First-principles data

At the a learned potential, at 300 K with vibrations, on a structure that the potential relaxed and DFT didn't level, O₄SiZr in I4₁/amd shows a MLIP atomic volume at room temperature with phonon contributions of 10.87 Å³/atom. Measurements on it find a volume of 10.94 Å³/atom (diffraction).